{"compound": "SrNi₅As₃", "space_group": "Cmcm", "method": "DFT (r2SCAN)", "formation energy relative to the convex hull [meV per atom]": 0.0, "cohesive energy [eV atom⁻¹]": 4.29, "Fermi-level density of states [per eV per atom]": 0.51, "bare Sommerfeld coefficient [mJ/(mol K²)]": 10.89, "calculated density [g/cc]": 7.50, "lab value": "Sommerfeld coefficient = 16.11 mJ/(mol K²) (at low temperatures, from the heat capacity, on a single crystal)"}
{"compound": "La3Co2Sn3", "space_group": "C2/m", "method": "DFT (r2SCAN)", "formation energy relative to the convex hull [meV per atom]": 160, "cohesive energy [eV atom⁻¹]": 4.41, "Fermi-level density of states [per eV per atom]": 0.49, "bare Sommerfeld coefficient [mJ/(mol K²)]": 9.20, "calculated density [g/cc]": 7.45, "formation energy with SOC [eV atom⁻¹]": -0.532}